DFT results

When Cd11Hg12O24Ti (No. 12) is calculated with r2SCAN meta-GGA, the shear modulus of elasticity is 14 GPa and the Young's modulus of elasticity is 39 GPa.
When Er2CoSi2 (C2/m) is calculated with r2SCAN meta-GGA, the shear modulus of elasticity is 75.1 GPa, the Young's modulus of elasticity is 183 GPa, the Poisson's ratio (μ) is 0.22, the calculated density is 8.20 g/cc, the bulk modulus (K) is 107 GPa and the universal anisotropy is 0.10.
We ran r2SCAN meta-GGA on Ir2NbV (No. 123) and found that its shear modulus of elasticity is 134 GPa, its Young's modulus of elasticity is 346 GPa, its Poisson's ratio (μ) is 0.29, its calculated density is 14.8 g/cc, its bulk modulus (K) is 281 GPa and its universal anisotropy is 0.48.
We ran r2SCAN meta-GGA on B5BaF3O7 (No. 36) and found that its shear modulus of elasticity is 25.5 GPa, its Young's modulus of elasticity is 60.4 GPa, its Poisson's ratio (μ) is 0.18, its calculated density is 3.15 g/cc, its bulk modulus (K) is 26.7 GPa and its universal anisotropy is 10.
When MnB4 (Pnnm) is calculated with r2SCAN meta-GGA, the shear modulus of elasticity is 263 GPa and the Young's modulus of elasticity is 602 GPa.
When CHf4N3 (No. 221) is calculated with r2SCAN meta-GGA, the shear modulus of elasticity is 188 GPa and the Young's modulus of elasticity is 460 GPa.
We ran r2SCAN meta-GGA on La3SiZn (No. 2) and found that its shear modulus of elasticity is 12.4 GPa, its Young's modulus of elasticity is 33.5 GPa, its Poisson's ratio (μ) is 0.35, its calculated density is 5.76 g/cc, its bulk modulus (K) is 33.9 GPa and its universal anisotropy is 3.6.
When B4PuRu (No. 65) is calculated with r2SCAN meta-GGA, the shear modulus of elasticity is 194 GPa and the Young's modulus of elasticity is 454 GPa.
When ZrTi2NbVN5 (R3m) is calculated with r2SCAN meta-GGA, the shear modulus of elasticity is 151 GPa and the Young's modulus of elasticity is 382 GPa.
When NiSbSe4 (No. 10) is calculated with r²SCAN+rVV10, the shear modulus of elasticity is 21.6 GPa, the Young's modulus of elasticity is 54.9 GPa, the Poisson's ratio (μ) is 0.27, the calculated density is 6.01 g/cc, the bulk modulus (K) is 32.7 GPa and the universal anisotropy is 2.9.
We ran r2SCAN meta-GGA on O4SiV2 (No. 65) and found that its shear modulus of elasticity is 114 GPa and its Young's modulus of elasticity is 281 GPa.
We ran r2SCAN meta-GGA on ScHfTe3 (Imm2) and found that its shear modulus of elasticity is 34 GPa and its Young's modulus of elasticity is 81 GPa.
When NdRu4Sb12 (No. 204) is calculated with r2SCAN meta-GGA, the shear modulus of elasticity is 54.2 GPa, the Young's modulus of elasticity is 139 GPa, the Poisson's ratio (μ) is 0.28, the calculated density is 8.22 g/cc, the bulk modulus (K) is 104 GPa and the universal anisotropy is 0.39.
We ran r2SCAN meta-GGA on Gd6Zn23 (No. 225) and found that its shear modulus of elasticity is 45.0 GPa, its Young's modulus of elasticity is 114 GPa, its Poisson's ratio (μ) is 0.27, its calculated density is 8.08 g/cc, its bulk modulus (K) is 81.0 GPa and its universal anisotropy is 0.25.
When Mg3ZnGa12 (P4/mmm) is calculated with r2SCAN meta-GGA, the shear modulus of elasticity is 6.4 GPa, the Young's modulus of elasticity is 18.6 GPa, the Poisson's ratio (μ) is 0.45, the calculated density is 5.75 g/cc, the bulk modulus (K) is 59.6 GPa and the universal anisotropy is 9.3.
We ran r²SCAN+rVV10 on Ca6Se8Zr (No. 225) and found that its shear modulus of elasticity is 32.4 GPa, its Young's modulus of elasticity is 79.2 GPa, its Poisson's ratio (μ) is 0.22, its calculated density is 3.98 g/cc, its bulk modulus (K) is 47.8 GPa and its universal anisotropy is 0.32.
When Sc4Pd5Al (P4/mmm) is calculated with r2SCAN meta-GGA, the shear modulus of elasticity is 41.7 GPa, the Young's modulus of elasticity is 113 GPa, the Poisson's ratio (μ) is 0.35, the calculated density is 7.15 g/cc, the bulk modulus (K) is 128 GPa and the universal anisotropy is 0.19.
We ran r2SCAN meta-GGA on L12 HfIr3 and found that its shear modulus of elasticity is 168 GPa, its Young's modulus of elasticity is 425 GPa, its Poisson's ratio (μ) is 0.26, its calculated density is 20.5 g/cc, its bulk modulus (K) is 301 GPa and its universal anisotropy is 0.63. In experiments on it, the bulk modulus is 297.9 GPa (sound velocity).
When AgCd2GaO4 (No. 121) is calculated with r2SCAN meta-GGA, the shear modulus of elasticity is 17.2 GPa, the Young's modulus of elasticity is 48.8 GPa, the Poisson's ratio (μ) is 0.42, the calculated density is 6.53 g/cc, the bulk modulus (K) is 95.7 GPa and the universal anisotropy is 2.1.
We ran r2SCAN meta-GGA on Al5MgNi6 (No. 71) and found that its shear modulus of elasticity is 75.5 GPa, its Young's modulus of elasticity is 196 GPa, its Poisson's ratio (μ) is 0.30, its calculated density is 5.89 g/cc, its bulk modulus (K) is 160 GPa and its universal anisotropy is 2.0.
When NbSb4Ta (No. 8) is calculated with r2SCAN meta-GGA, the shear modulus of elasticity is 76.3 GPa, the Young's modulus of elasticity is 185 GPa, the Poisson's ratio (μ) is 0.21, the calculated density is 9.23 g/cc, the bulk modulus (K) is 105 GPa and the universal anisotropy is 0.39.
When CHf4O (No. 14) is calculated with r²SCAN+rVV10, the shear modulus of elasticity is 111 GPa and the Young's modulus of elasticity is 278 GPa.
We ran r2SCAN meta-GGA on Al3Au2Hf3Rh (No. 189) and found that its shear modulus of elasticity is 75.9 GPa, its Young's modulus of elasticity is 197 GPa, its Poisson's ratio (μ) is 0.29, its calculated density is 11.6 g/cc, its bulk modulus (K) is 159 GPa and its universal anisotropy is 0.36.
When Bi2O6Te (No. 14) is calculated with r2SCAN meta-GGA, the shear modulus of elasticity is 21.6 GPa, the Young's modulus of elasticity is 52.6 GPa, the Poisson's ratio (μ) is 0.22, the calculated density is 7.30 g/cc, the bulk modulus (K) is 28.4 GPa and the universal anisotropy is 2.6.